First-principles data

Crystal  Space group  System  Method  Remark  Result  measured
Cu2CdO4  I41/a  -  LDA  doubtful: it includes the strain energy of another functional's geometry  formation energy from the elements -0.9 eV/atom  -
LuMoO<sub>4</sub>Cl  P-1  +2% (001) biaxial strain  r²SCAN  -  frequency of the lowest Γ-point optical mode (negative values denote imaginary frequencies) 60.79 1/cm; orientationally averaged electronic relative permittivity ε<sub>r</sub>,∞ 3.566; n<sub>∞</sub> (orientational average) 1.888  -
ordered FeS<sub>0.5</sub>Te<sub>0.125</sub>Se<sub>0.375</sub>  I4mm  +1.2% strain applied along the [100] axis  PBEsol+DMFT  -  highest long-lived on-site d-electron moment in the paramagnetic (PM) phase 0.374 Bohr magnetons; largest instantaneous d-electron local moment 1.852 Bohr magnetons  -
ordered La<sub>4</sub>Ge<sub>2.5</sub>Si<sub>0.5</sub>  I-4  -  r²SCAN  -  n(Ge 4p) per atom summed over filled states 3.0; occupied Ge 4p band centre relative to E<sub>F</sub> -1.44 eV; n(Si 3p) per atom summed over filled states 3.0; occupied Si 3p band centre relative to E<sub>F</sub> -1.45 eV  -
V5W5Si6  Amm2  -  r²SCAN  -  formation energy from the elements -0.4 eV/atom  -
CaY<sub>2</sub>BiO<sub>6</sub>  R3  -  r²SCAN  -  elastic modulus c<sub>15</sub> 3.8 GPa  -
PtNiCuAl<sub>3</sub>  P3m1  neutral Pt-site vacancy (VPt), simulation box of 36 atoms  r²SCAN  -  average DOS within approximately ±0.4 eV of the Fermi level 0.259 states/eV per atom  -
ZrRh5Al4  P4/mmm  -  r²SCAN  -  mean Bader atomic volume of zirconium 13.4 Å^3; mean Bader atomic volume of rhodium 21.3 Å^3; mean Bader atomic volume of aluminum 5.1 Å^3  -
CsYTlInI<sub>6</sub>  R3  -  PET-OMat-S (machine-learned potential)  -  B<sub>0</sub> 9 GPa  -
SrGe4O9  P321  -  r²SCAN  -  V/N 13 A^3/atom  volume 12.60 Å³/atom (293 K, diffraction)
SrCaAgTe3  Cmcm  -  r2SCAN+rVV10  -  Im ε<sub>inter</sub> at ħω = 0.5 eV 17; Im ε<sub>inter</sub> at ħω = 0.75 eV 12; Im ε<sub>inter</sub> at ħω = 1 eV 9.8; Im ε<sub>inter</sub> at ħω = 1.25 eV 7.3; Im ε<sub>inter</sub> at ħω = 1.5 eV 2.8; Im ε<sub>inter</sub> at ħω = 2 eV 0.69  -
Sr<sub>2</sub>YCu<sub>2</sub>NbO<sub>8</sub>  P4/mmm  -  HSE06  -  magnitude of the largest Cu magnetic moment within atomic spheres 0.69 Bohr magnetons  -
SrMnIrAs<sub>2</sub>  I-4m2  -  r²SCAN  -  n(Mn 3d) per atom summed over filled states 5.6; occupied Mn 3d band centre relative to E<sub>F</sub> -3.08 eV; n(Ir 5d) per atom summed over filled states 8.1; occupied Ir 5d band centre relative to E<sub>F</sub> -3.22 eV; n(As 4s) per atom summed over filled states 1.7; occupied As 4s band centre relative to E<sub>F</sub> -11.78 eV  -
ZrOSe  P213  -  HSE06  -  computed E<sub>g</sub> 3.0 eV  -
ScAu2Ga  Fm-3m  -  BEEF-vdW  -  second-order elastic constant C<sub>44</sub> 31.88 GPa; polycrystalline Poisson's ratio ν (Hill average) 0.426  -
Na<sub>2</sub>NpPuN<sub>4</sub>  P2/m  T/K = 600  r²SCAN  -  wavenumber below which modes carry 50% of the heat in a polycrystal with 100 nm grains 78 1/cm; wavenumber below which modes carry 90% of the heat in a polycrystal with 100 nm grains 242 1/cm  -
orthorhombic MgB<sub>4</sub> (001) on top of orthorhombic Bi<sub>2</sub>TeO<sub>6</sub> (110)  -  -  r2SCAN+rVV10 with HSE06 band edges  -  valence band offset E<sub>v</sub>(film) − E<sub>v</sub>(substrate) 3.06 eV; conduction band offset E<sub>c</sub>(film) − E<sub>c</sub>(substrate) 0.767 eV  -
Ca2LaO6Ru  P-1  -  r²SCAN  -  root-mean-square displacement of Ca along one axis at 298 K 0.090 angstrom; root-mean-square displacement of La along one axis at 298 K 0.075 angstrom; root-mean-square displacement of Ru along one axis at 298 K 0.058 angstrom; root-mean-square displacement of O along one axis at 298 K 0.092 angstrom  -
ZrTi<sub>2</sub>AuO  P4/mmm  -  r²SCAN  -  DOS at E<sub>F</sub> 0.40 per eV per atom  -
Y<sub>4</sub>Rh<sub>3</sub>Si  Pmm2  -  r²SCAN  -  optical dielectric constant (real part, 633 nm) -3.0; imaginary permittivity ε″ at 633 nm 23  -
Ag<sub>4</sub>SbSe<sub>4</sub>  C2/m  -  r2SCAN+rVV10  -  optical dielectric constant (real part, 633 nm) 12; imaginary permittivity ε″ at 633 nm 9.3  -
Ta<sub>4</sub>MnCo  I422  -  r²SCAN  -  unscreened free-carrier plasma energy ħω_p 3.23 eV; minimum unscreened plasma energy over polarizations 3.03 eV; energy of the lowest plasmon mode 20.66 eV; localized surface plasmon resonance quality factor −ε<sub>1</sub>/ε<sub>2</sub> at 633 nm 0.11; solar energy absorption of an opaque layer 38 %; daylight transmittance of a 10 nm film 18 %  -
strontium magnesium fluoride  Cmcm  -  r²SCAN  has imaginary modes; without LO-TO splitting  highest-frequency Γ mode without LO–TO splitting 610 1/cm  -
Cu3Si  I4/mmm  -  r²SCAN  -  abs. cross section per particle volume (small sphere in water, 400–700 nm) 25 μm²/μm³; abs. cross section per particle volume (small sphere in water, 700–1350 nm) 3.2 μm²/μm³  -
Sc3CuC2  P63/mmc  -  r²SCAN  -  EFG tensor eigenvalue V<sub>zz</sub> for Cu 3.69 ×10²¹ V/m²; EFG asymmetry (Cu) 0.00; Cu quadrupolar coupling constant C<sub>Q</sub> (absolute value) 19.7 MHz; maximum copper nuclear quadrupole resonance (NQR) frequency 9.83 MHz; EFG tensor eigenvalue V<sub>zz</sub> for C 0.91 ×10²¹ V/m²; EFG asymmetry (C) 0.00  -
Mg3Hg5S8  R3m  at 3 GPa  HSE06  -  dilatation ΔV/V -4.511 %  -
amorphous Si<sub>0.68</sub>Sr<sub>0.27</sub>Al<sub>0.05</sub>O<sub>x</sub>N<sub>y</sub> (N/(N+O) = 0.61)  -  -  r2SCAN+rVV10  a learned potential made the glass  density 3.404 g cm⁻³; modulus of elasticity 121.774 GPa; average cation coordination number 4.747; bond length averaged over all bonds 2.087 angstrom; formation energy E<sub>f</sub> -1.923 eV/atom  -
PtAg<sub>3</sub>  Pm-3m  +2% strain applied along the [001] axis  HISS  -  frequency of the lowest Γ-point optical mode (negative values denote imaginary frequencies) 108.8 1/cm  -
amorphous Si67La20Zr13 oxide  -  -  r²SCAN  a learned potential made the glass  static relative permittivity 9.54  -
Mn3FeTe6  R3  -  r²SCAN  -  N(E<sub>F</sub>) with SOC 0.41 per eV per atom  -
Ce<sub>2</sub>Ir<sub>5</sub>B<sub>2</sub>  R-3m  -  r²SCAN  -  minimum iridium–boron bond distance d<sub>min</sub> 2.14 angstrom; shortest Ir–Ir bond length 2.70 angstrom; minimum cerium–iridium bond distance d<sub>min</sub> 3.10 angstrom  -
Fe6Sn6Tm  P6/mmm  -  r²SCAN  -  elastic modulus c<sub>11</sub> 202 GPa; elastic modulus c<sub>12</sub> 61.0 GPa; elastic modulus c<sub>13</sub> 42.6 GPa; elastic modulus c<sub>33</sub> 254 GPa; elastic modulus c<sub>44</sub> 48.7 GPa  -